Simulation summary

When CuAgAu2 (Pmm2) is calculated with HSE06, the calculated band gap is 0.00 eV. We ran r2SCAN on hexagonal Sc₂RhSi₃ (P6₃/mmc, no. 194) and found that its imaginary part of the interband dielectric function at 0.5 eV is 38, its imaginary part of the interband dielectric function at 0.75 eV is 25, its imaginary part of the interband dielectric function at 1 eV is 21, its imaginary part of the interband dielectric function at 1.25 eV is 24, its imaginary part of the interband dielectric function at 1.5 eV is 25 and its imaginary part of the interband dielectric function at 2 eV is 24. We ran r2SCAN with HSE06 band edges on an aluminum-on-calcium antisite defect (Al_Ca) in monoclinic CaAlTaO₅ (C2/c, no. 15) and found that its zero-phonon line for hole capture in charge state 0 is 4.54 eV, its d_FC (hole capture, initial charge state 0) is 1.39 eV, its mean energy of the phonons coupled to hole capture by a centre of charge 0 is 59 meV, its lower limit of the Huang-Rhys parameter for hole capture at q = 0 is 23.4, its classical barrier height E_b for nonradiative h⁺ capture at q = 0 is 1.80 eV and its emission maximum assuming radiative hole capture by a center of charge 0 is 3.15 eV. We ran r2SCAN on orthorhombic WFe₆Al₅ (Cmmm, no. 65) and found that its W 5d orbital occupancy per atom is 5.0, its mean energy of the filled tungsten 5d states measured from the Fermi level is -3.40 eV, its Fe 3d orbital occupancy per atom is 7.0, its mean energy of the filled iron 3d states measured from the Fermi level is -2.04 eV, its Al 3p orbital occupancy per atom is 2.4 and its mean energy of the filled aluminum 3p states measured from the Fermi level is -4.04 eV. We ran PET-OMat-S (machine-learned potential) on tetragonal BaLu₂Ag₃ (P4/mmm, no. 123) and found that its minimum optical phonon frequency ω_min at the Γ point (imaginary modes negative) is 39.28 cm⁻¹. When C6H7NO2S (Pc) is calculated with r2SCAN+rVV10, the EFG V_zz (N) is -8.69 ×10²¹ V/m², the EFG asymmetry (N) is 0.39, the magnitude of C_Q(N) is 4.30 MHz, the highest N NQR frequency is 3.64 MHz, the EFG V_zz (S) is 2.88 ×10²¹ V/m² and the EFG asymmetry (S) is 0.37. We ran r2SCAN with HSE06 band edges on F on S's site in Ta2Ni3S8 (Pbam) (site 4h at 0.08 0.36 0.5) (remark: further charges may be stable) and found that its unpaired-electron count n_unp at a net charge of +1 is 0.00 and its unpaired-electron count n_unp at a net charge of 0 is 1. When monoclinic CaMoO₃ (C2/c, no. 15) is calculated with r2SCAN+U shifted to the HSE06 gap, the calculated optical absorption onset relative to E_g is 0.11 eV, the photon energy at which the direct absorption coefficient reaches 10 μm⁻¹ is 1.72 eV, the α at 589 nm (direct transitions only) is 38 per μm and the ideal solar cell efficiency for a 0.5 μm thick absorber with direct absorption only is 30.2 %. We ran PBEsol on rhombohedral ZrIrNiSn (R3m, no. 160) and found that its V/N is 16.3 Å³ per atom. When a gallium-for-tungsten substitution (Ga_W) in tungstenite (WS₂) (P6₃/mmc, no. 194) is calculated with r2SCAN+rVV10 with HSE06 band edges (remark: further charges may be stable), the unpaired-electron count n_unp at a net charge of 0 is 1. We ran r2SCAN on tetragonal YHf₄Ir₅ (P4/mmm, no. 123) and found that its EFG V_zz (Y) is -7.46 ×10²¹ V/m² and its EFG asymmetry (Y) is 0.00. We ran r2SCAN+rVV10 with HSE06 band edges on a sulfur-on-cadmium antisite defect (S_Cd) in monoclinic Cd₃Se₂S (Cc, no. 9) (4a site, fractional coordinates 0.02, 0.42, 0.01, growth limit where the defect forms most readily) and found that its formation energy for E_F in the middle of the band gap is 2.21 eV. When La7Fe2Zn (P4/mbm) is calculated with r2SCAN, the V/N is 30.6 Å³ per atom. When trigonal NaLi₂LaP₂ (P3̄m1, no. 164) is calculated with r2SCAN, the volumetric mass density is 3.451 g/cm^3, the mean NN distance is 2.686 Å, the unit-cell edge length a is 4.319 Å, the unit-cell edge length c is 7.079 Å and the avg. NN distance at the P site (10 neighbors) is 2.893 Å. When tetragonal SiO₂ (I4̄2d, no. 122) is calculated with r2SCAN, the average Si Bader charge is 3.37 e and the average O Bader charge is -1.68 e. We ran r2SCAN+rVV10 on non-crystalline Hf₀.₅₆La₀.₄₄O₁.₇₈ (remark: a learned potential made the glass) and found that its phonon heat capacity C_v(500 K) in the harmonic approximation is 0.334 J g⁻¹ K⁻¹ and its phonon heat capacity C_v(600 K) in the harmonic approximation is 0.343 J g⁻¹ K⁻¹. When rhombohedral Mo₈Ga₄₁ (R3̄, no. 148) is calculated with r2SCAN, the rigidity modulus is 48 GPa and the E-modulus is 125 GPa. We ran PBEsol on triclinic Mo₄Ag (P1̄, no. 2) and found that its V/N is 15.6 Å³ per atom. When monoclinic Ag₂Cu₂TeO₆ (C2/m, no. 12) (600 K) is calculated with r2SCAN, the heat-carrier mean free path (median) is 6.5 nm, the median speed of heat-carrying phonons is 2.6 km s⁻¹ and the median τ of heat-carrying phonons is 2.2 ps. We ran r2SCAN+U+rVV10 on monoclinic Mn₃Sn₅Br₁₆ (Cm, no. 8) and found that its spontaneous magnetization is 0.075 T. When tetragonal SrNiPtSn₂ (P4/nmm, no. 129) is calculated with PBEsol, the V/N is 21.6 Å³ per atom. When Mg4GeSi (Cmmm) is calculated with Meep, on r2SCAN, the wire-grid extinction ratio (ER) at λ = 365 nm is 37.6 dB and the transmission of the wire grid at 365 nm is 67 %. We ran r2SCAN on Li5In4 (P-3m1) and found that its elastic tensor component C11 is 91.0 GPa, its elastic tensor component C12 is 16.9 GPa, its elastic tensor component C13 is 5.6 GPa, its elastic tensor component C33 is 90.0 GPa, its elastic tensor component C44 is 23.3 GPa and its elastic tensor component C14 is -16.5 GPa. When rhombohedral PtGe (R3̄m, no. 166) is calculated with PBEsol, the heat of formation is -0.40 eV atom⁻¹. Experiment gives PtGe (Pnma) a formation enthalpy of -90.79 kJ/mol (direct synthesis calorimetry). When orthorhombic NiCu₅ (Amm2, no. 38) is calculated with r2SCAN, the unscreened Drude plasma energy is 6.44 eV, the minimum principal-axis bare plasma energy ħω_p,min is 6.38 eV, the −ε′/ε″ (633 nm) is 0.74, the absorptance averaged over the solar spectrum in the opaque limit is 28 %, the VLT (10 nm film) is 27 % and the spectral width of the hyperbolic regime is 0.00 eV. We ran r2SCAN on orthorhombic Ca₃GaN₃ (Cmcm, no. 63) and found that its energy above the convex hull is 41 meV/atom, its cohesive energy is 4.27 eV atom⁻¹ and its volumetric mass density is 3.47 g/cm^3. When tetragonal ZrVSn (I4/mmm, no. 139) is calculated with r2SCAN, the volumetric mass density is 7.14 g/cm^3, the cohesive energy is 4.94 eV atom⁻¹ and the N(E_F) is 0.361 per eV per atom. We ran PBEsol on LaCN2Br (P21/m) (on the lattice of LaCN2Cl) and found that its minimum optical phonon frequency ω_min at the Γ point (imaginary modes negative) is 81.24 cm⁻¹, its relative permittivity ε_r (electronic contribution, averaged over directions) is 5.451 and its long-wavelength index of refraction (isotropic average) is 2.335. We ran r2SCAN on Ta4GaGe (P4/mcc) and found that its calculated band gap is 0.00 eV. We ran PBEsol+D3 on tetragonal AgIn₂AsS₂ (I4̄m2, no. 119) and found that its minimum optical phonon frequency ω_min at the Γ point (imaginary modes negative) is 36.12 cm⁻¹. When a bromine-for-selenium substitution (Br_Se) in tetragonal BaSrCu₂Se₂F₂ (P4mm, no. 99) (Wyck. 1a, frac. coords. 0 0 0.5) is calculated with HSE06, the trap level E_t − E_v (+/-) is 2.16 eV and the trap depth E_c − E_t (+/-) is 0.37 eV. When CuMoO4-III (P-1) is calculated with r2SCAN, the B_0 is 105 GPa. Measurements on CuMoO4 (P-1) find a bulk modulus of 67 GPa (α, powder, second-order Birch-Murnaghan fit, B0' fixed at 4, high-pressure XRD).